Calculated properties

1. CdZn4Se5 (R3m): GGA-PBEsol (remark: without LO-TO splitting) highest Γ-point phonon frequency 238 cm-1
2. Bi$_{2}$GeTe$_{4}$ (R$\bar{3}$m): r2SCAN+rVV10 (remark: without LO-TO splitting) highest Γ-point phonon frequency 153 cm-1; vs measured: highest zone-centre phonon = 159.8 cm⁻¹ (single crystal, 4 K, Raman scattering)
3. alpha-germanium(II) telluride: r2SCAN+rVV10 (remark: without LO-TO splitting) highest Γ-point phonon frequency 150 cm-1; vs measured: highest zone-centre phonon = 122 cm⁻¹ (rhombohedral, A1 mode, Raman)
4. V$_{2}$Te$_{2}$O$_{7}$F$_{2}$ (P$\bar{1}$): r2SCAN+U+rVV10 (remark: without LO-TO splitting) highest Γ-point phonon frequency 981 cm-1
5. ordered Sn$_{0.5}$Ge$_{0.125}$Si$_{0.375}$ (R3m): GGA-PBEsol (remark: without LO-TO splitting) highest Γ-point phonon frequency 432 cm-1
6. ordered BaZr$_{0.125}$Ti$_{0.875}$O$_{3}$ (I4mm): r²SCAN (remark: has imaginary modes; without LO-TO splitting) highest Γ-point phonon frequency 801 cm-1
7. Mn$_{2}$Ga$_{2}$Si (P$\bar{3}$m1): GGA-PBEsol (remark: without LO-TO splitting) highest Γ-point phonon frequency 398 cm-1
8. SrMgVF6 (P-31c): r2SCAN+U (remark: without LO-TO splitting) highest Γ-point phonon frequency 529 cm-1
9. ordered ScSe$_{0.5}$S$_{0.5}$ (R$\bar{3}$m): r²SCAN (remark: without LO-TO splitting) highest Γ-point phonon frequency 345 cm-1
10. KRbAuBr3I (Pm): r²SCAN (remark: without LO-TO splitting) highest Γ-point phonon frequency 176 cm-1
11. LiThNSe (R$\bar{3}$m), shear strain of +4.5% between the [11$\bar{2}$0] and [1$\bar{1}$00] directions: PBE0-1/3 (remark: without LO-TO splitting) highest Γ-point phonon frequency 589 cm-1
12. RuNi2Al3 (P-3m1): HSE (remark: without LO-TO splitting) highest Γ-point phonon frequency 365 cm-1
13. HgPAs (R3m): GGA-PBEsol (remark: without LO-TO splitting) highest Γ-point phonon frequency 417 cm-1
14. C$_{10}$H$_{12}$Br$_{2}$CuN$_{4}$O$_{2}$ (P$\bar{1}$), at p = 1 GPa: r2SCAN+D3(BJ) (remark: without LO-TO splitting) highest Γ-point phonon frequency 3233 cm-1
15. V$_{2}$Au (C2/m), uniaxial strain ∥ [001]: -2.4%, transverse dimensions constant: GGA-PBEsol (remark: without LO-TO splitting) highest Γ-point phonon frequency 322 cm-1
16. ordered Ga$_{0.4}$Al$_{0.6}$N (I4/mmm), at p = 8 GPa: GGA-PBEsol (remark: without LO-TO splitting) highest Γ-point phonon frequency 790 cm-1
17. KLuO2 (P63/mmc), +2.25% shear strain between [1-100] and [11-20]: MACE-MPA-0 (machine-learned potential) (remark: without LO-TO splitting) highest Γ-point phonon frequency 518 cm-1
18. Pb$_{3}$Sn$_{2}$HgTe$_{6}$ (C2/m): MACE-MPA-0 (machine-learned potential) (remark: without LO-TO splitting) highest Γ-point phonon frequency 103 cm-1
19. Ru$_{2}$RhNi$_{2}$Co$_{5}$ (R$\bar{3}$m): SevenNet-l3i5 (machine-learned potential) (remark: without LO-TO splitting) highest Γ-point phonon frequency 251 cm-1
20. TaNb2Ru (F-43m): PET-OMat-S (machine-learned potential) (remark: without LO-TO splitting) highest Γ-point phonon frequency 230 cm-1
21. NbOsBi (F$\bar{4}$3m): PET-OMat-S (machine-learned potential) (remark: without LO-TO splitting) highest Γ-point phonon frequency 173 cm-1
22. Al$_{2}$Pd$_{3}$Zn (P4/mmm), fixed Mg$_{2}$Pd$_{3}$Zn cell: HSE (remark: without LO-TO splitting) highest Γ-point phonon frequency 263 cm-1
23. SrMgCu$_{2}$Zn$_{2}$ (P$\bar{3}$m1): PET-OMAD-S (machine-learned potential) (remark: without LO-TO splitting) highest Γ-point phonon frequency 251 cm-1
24. ordered TiS$_{1.5}$Te$_{0.5}$ (P3m1): rVV10 (remark: without LO-TO splitting) highest Γ-point phonon frequency 356 cm-1